Computed values

| crystal | space group | system | experiment | functional | remark | result |
|---|---|---|---|---|---|---|
| La2Pd3AlSn4 | P-4m2 | - | - | r2SCAN meta-GGA | - | absorption cross section per unit volume of a small sphere in water from 400 to 700 nm 16 μm²/μm³; absorption cross section per unit volume of a small sphere in water from 700 to 1350 nm 6.4 μm²/μm³ |
| Li2AuIn | F-43m | - | volume 16.90 Å³/atom (diffraction) | DFT (PBEsol) | - | V/N 17 Å³ per atom |
| Rh (111)/LaPt2 (111) interface | - | - | - | r²SCAN+rVV10 | - | separation work 4.01 J/m^2; shortest distance across the interface 2.36 Å; work function of Rh minus that of LaPt2 1.72 eV |
| α-Al2O3 | R-3c | C on Al's site next to N on O's site | - | PBE0 | C_Al–N_O(+4) has rearranged away from the named sites | pair binding energy ((C_{Al}-N_{O})⁴⁺ from C_{Al}¹⁺ + N_{O}³⁺, energy released on pairing) 2.73 eV |
| Ba2CaAu4Ga3 | P-4m2 | - | - | r2SCAN meta-GGA | - | unscreened intraband plasma energy 3.63 eV; lowest principal unscreened plasma frequency 2.74 eV; lowest volume plasmon energy Ep 10.56 eV; plasmonic quality factor −ε1/ε2 at 633 nm 0.41; solar absorptance of an opaque sample 38 %; T_lum (film thickness 10 nm) 31 % |
| Sr2GaTaO6 | I4/m | - | - | HSE06 hybrid DFT | - | largest eigenvalue of the κl tensor at room temperature (HSE06 + BTE) 4.66 W/(m K); κL enhancement of the isotopically pure crystal over natural abundance at room temperature in HSE06 0.18 % |
| Y2Rh3AuGe4 | P-4m2 | - | - | r2SCAN meta-GGA | - | volume magnetization μ0M 0.011 T; spin polarisation at the Fermi level -4 % |
| Sc2HfCo2 | C2/c | - | - | r2SCAN meta-GGA | - | elastic stiffness constant C44 25.4 GPa; elastic stiffness constant C55 27.0 GPa; elastic stiffness constant C66 45.2 GPa; elastic stiffness constant C15 -11.4 GPa; elastic stiffness constant C25 -12.3 GPa; elastic stiffness constant C35 4.6 GPa |
| ScSbO4 | Cmmm | uniaxial strain ∥ [010]: -1.6% | - | r2SCAN meta-GGA | - | lowest optical-branch frequency at the BZ center (negative for an imaginary mode) 116.5 cm⁻¹; orientation-averaged phonon thermal conductivity at room temperature 38.29 W/(m K); κl,avg (300 K, no isotope scattering) 38.52 W/(m K) |
| VMo5Rh6 | Immm | - | - | r2SCAN meta-GGA | - | average atomic basin volume of vanadium from Bader analysis 9.7 Å^3; average atomic basin volume of molybdenum from Bader analysis 13.5 Å^3; average atomic basin volume of rhodium from Bader analysis 15.7 Å^3 |
| SnGeSi6 | Cm | - | - | GFN1-xTB (tight binding) | - | V/N 23 Å³ per atom |
| MnNbVSe4 | Cm | - | - | r2SCAN meta-GGA | has imaginary modes; without LO-TO splitting | ω_max(Γ) 291 cm⁻¹ |
| tantalum diarsenide (TaAs2) | C2/m | - | - | r2SCAN meta-GGA | - | solar absorptance of an opaque sample 53 %; T_lum (film thickness 10 nm) 22 %; spectral width of the indefinite-permittivity range 0.00 eV; average interband contribution to Im(ε) in the 800–2500 nm range 15 |
| Ba2Sb4SiS10 | P42/mbc | - | - | r²SCAN+rVV10 | - | average QTAIM charge of Ba 1.54 e; average QTAIM charge of Sb 1.25 e; average QTAIM charge of Si 2.69 e; average QTAIM charge of S -1.08 e |
| PrLuSe3 | Cmcm | - | - | r²SCAN+rVV10 shifted to the HSE06 gap | - | refractive index for 589 nm light polarised parallel to the a-axis 3.23; refractive index along the b axis at 589 nm 3.07; nc(589 nm) 3.01 |
| Hf4BN3 | Pm-3m | - | - | r2SCAN meta-GGA | - | ħω_ph at 50% of cumulative ρ(77 K) 12 meV |